First-principles data

A Tm atom occupying a Sc lattice site (TmSc) in Al₇N₈Sc [Cm] (Δμ at the growth limit of lowest defect ΔH_f) was studied in r²SCAN with HSE06 band edges, where its E_f(q = +1, E_F = E_VBM) equals -0.03 eV, its E_f(q = 0, E_F = E_VBM) equals 0.69 eV, its E_f(q = -1, E_F = E_VBM) equals 6.30 eV and its E_f(q = -2, E_F = E_VBM) equals 12.11 eV.

C9H11Cl3N6Pt [P21/m] was studied in r²SCAN+rVV10, where its platinum 5d occupation number per atom equals 7.9, its platinum 5d band centre (filled states only, valence band top at zero) equals -3.89 eV, its carbon 2p occupation number per atom equals 2.8, its carbon 2p band centre (filled states only, valence band top at zero) equals -4.36 eV, its nitrogen 2p occupation number per atom equals 3.3 and its nitrogen 2p band centre (filled states only, valence band top at zero) equals -5.15 eV.

Within r2SCAN, Ag₂CuSbTe₄ [I4̄2m] is found to have a ρ of 6.04 g/cm3, an E_compound − E_competing phases of 50 meV/atom, a cohesive energy (E_coh) of 2.71 eV atom⁻¹ and a N(E_F) of 0.33 per eV per atom.

Ag2MgGeTe4 [I-42m] was studied in r²SCAN with spin–orbit coupling (remark: The undoped crystal's own electrons and holes change the coefficient by 10 μV/K or more up to 10¹⁸ per cm³ at 300 K, up to 10¹⁹ at 600 K and up to 10²⁰ at 900 K, and the second set's often at heavier doping and lower temperature too. Those values, of which some even have their sign reversed, hang on the gap, and on giving electrons and holes the same relaxation time. r2SCAN usually makes a gap too narrow. HSE06 gives these bands a gap of 0.60 eV), where its relaxation-time-normalized electrical conductivity of the undoped crystal at 300 K equals 0.016 ×10¹⁸ per Ω m s, its relaxation-time-normalized electrical conductivity of the undoped crystal at 600 K equals 0.31 ×10¹⁸ per Ω m s and its relaxation-time-normalized electrical conductivity of the undoped crystal at 900 K equals 1.2 ×10¹⁸ per Ω m s.

Within r²SCAN+rVV10 with HSE06 band edges, a vacancy on the O sublattice (VO) in Bi₆O₁₂W [R3̄] (Wyckoff position 18f (0.04, 0.2, 0.39)) (remark: further charges may be stable) is found to have a zero-phonon energy for hole capture at a centre of charge 0 of 1.71 eV, a lattice reorganization energy λ (h⁺ capture, initial q = 0) of 0.84 eV, an average phonon energy for hole capture in charge state 0 of 35 meV, a ΔE_b (classical, nonradiative hole capture, q = 0) of 0.23 eV, a peak emission energy E_em for hole capture at charge 0 (if radiative) of 0.87 eV and a FWHM at 300 K of the luminescence from hole capture by a centre of charge 0 of 0.53 eV.

Ag₂La₅N₂ [Ima2] was studied in r²SCAN+rVV10, where its La 5d contribution to N(E_F) in states per eV per La atom equals 0.93, its La 4f contribution to N(E_F) in states per eV per La atom equals 0.069, its Ag 4d contribution to N(E_F) in states per eV per Ag atom equals 0.064 and its N 2p contribution to N(E_F) in states per eV per N atom equals 0.071.

IrTiZn [Cmcm] was studied in r2SCAN, where its V/N equals 15.1 A^3/atom.

CaP₂Zn₂(0001) [P3̄m1] (top layer Zn, then P, from the bulk band edges) was studied in r2SCAN, where its surface EA equals 3.44 eV.

Ca₂FeGe₃Pt₄ [P4̄m2] was studied in r²SCAN with spin–orbit coupling, where its m_L(Ca) with spins along the c direction equals -0.003 μ_B, its m_L(Fe) with spins along the c direction equals 0.063 μ_B, its m_L(Ca) with spins along the a direction equals -0.002 μ_B and its m_L(Fe) with spins along the a direction equals 0.050 μ_B.

Within r2SCAN, AuCe₂Si₃ [P6̄m2] is found to have an E_form of -0.79 eV atom⁻¹.

niobium monoselenide (NbSe) [P6₃/mmc] was studied in PBEsol, where its N(E) within ~0.2 eV of E_F equals 0.732 states/eV per atom and its average Fermi velocity equals 4.984 10⁵ m/s.

Within revPBE0, Ca₂Cu₂LaLuSe₆ [Pm] is found to have a theoretical lowest direct band-gap energy E_dir of 2.165 eV.

Within HSE06, H₄MgSr(010) [Cmc2₁] (6.6-Å-thick slab) is found to have a γ_surf of 0.31 J/m^2.

AuLaSe₂ [C2/m] was studied in LDA, where its theoretical energy band gap equals 0.83 eV.

Within r²SCAN+U, Fe6O5F7 [P1] is found to have a Fe–O nearest-neighbor distance of 1.83 Å and a Fe–F nearest-neighbor distance of 1.96 Å.

Sn2OFBr [Cmme] was studied in SevenNet-l3i5 (machine-learned potential) (remark: without LO-TO splitting), where its highest Γ-point phonon frequency equals 334 cm⁻¹.

Within r2SCAN, CaGeSr [Pnma] is found to have a ρ of 3.64 g/cm3, an E_compound − E_competing phases of -32 meV/atom and a cohesive energy (E_coh) of 3.32 eV atom⁻¹.

InSe₃Sn [P1̄] was studied in r²SCAN with spin–orbit coupling (remark: The undoped crystal's own electrons and holes change the coefficient by 10 μV/K or more up to 10²¹ per cm³ at 300 K, up to 10²¹ at 600 K and up to 10²¹ at 900 K, and the second set's often at heavier doping and lower temperature too. Those values, of which some even have their sign reversed, hang on the overlap, and on giving electrons and holes the same relaxation time. r2SCAN can close a real gap. HSE06 gives these bands no gap), where its intrinsic conductivity per relaxation time σ/τ at 300 K along the least conductive axis equals 35 ×10¹⁸ per Ω m s, its intrinsic conductivity per relaxation time σ/τ at 600 K along the least conductive axis equals 34 ×10¹⁸ per Ω m s and its intrinsic conductivity per relaxation time σ/τ at 900 K along the least conductive axis equals 34 ×10¹⁸ per Ω m s.

C₇Y₄ [P2₁/c] was studied in r2SCAN, where its B/G equals 1.79, its longitudinal sound velocity equals 6.70 km/s, its v_t equals 3.79 km/s, its mean sound speed equals 4.21 km/s, its T_D equals 515 K and its theoretical minimum κ_L equals 1.3 W/m-K.

PbZn3S4 [P-43m] was studied in GLLB-SC, where its directionally averaged hole effective mass (harmonic mean) equals 0.966 mₑ.

CuTi₄Zn₅ [P4/mmm] was studied in r2SCAN, where its bulk elastic modulus equals 118 GPa.

Within HSEsol, NNbO₃Zr [Pca2₁] is found to have an E_form of -2.79 eV atom⁻¹.

Ge₀.₁₆As₀.₁₉Se₀.₆₅ glass was studied in r2SCAN (remark: a learned potential made the glass), where its static relative permittivity ε_r equals 8.381.

Si [P2221] was studied in r2SCAN, where its V/N equals 20.7 A^3/atom. As measured, Si (Fd-3m) has a volume of 20.02 Å³/atom (298 K, diffraction).

Within r²SCAN+rVV10, CuAlO₂(011̄2) [R3̄m] with a ThTe(110) [Pm3̄m] overlayer is found to have a shortest interfacial contact distance of 2.31 Å and an interfacial dipole of -0.642 eV.

cadmium(II) telluride (CdTe) [P4₂/mnm] was studied in PBEsol (remark: without LO-TO splitting), where its highest Γ-point phonon frequency equals 160 cm⁻¹. In experiments on CdTe (F-43m), the highest zone-centre phonon is 141 cm⁻¹ (Raman scattering).

As₂CaCs₂Sr [P4̄m2] was studied in SOGGA (remark: doubtful), where its average electronic part of the relative permittivity equals 6.376 and its orientationally averaged refractive index in the long-wavelength limit equals 2.525.

Within r²SCAN+rVV10 with HSE06 band edges, F-43m GaP(110) on C2/c Nb2O5(100) is found to have a band offset VBM(GaP) − VBM(Nb₂O₅) of 2.58 eV and a band offset CBM(GaP) − CBM(Nb₂O₅) of 0.684 eV.

Within BEEF-vdW, CdHgS₄SnZn [Pm] is found to have a min. optical phonon freq. at Γ (imag. as negative) of 24.79 cm⁻¹.

Ru4Ga3B2 [P4/mmm] was studied in r2SCAN, where its ε_2^inter(3 eV) equals 15 and its ε_2^inter(5 eV) equals 11.

Within PBEsol, Cd6Te5Se [P31m] is found to have a V/N of 33.1 A^3/atom.

Zr54Os17 [Immm] was studied in r2SCAN, where its theoretical energy band gap equals 0.00 eV.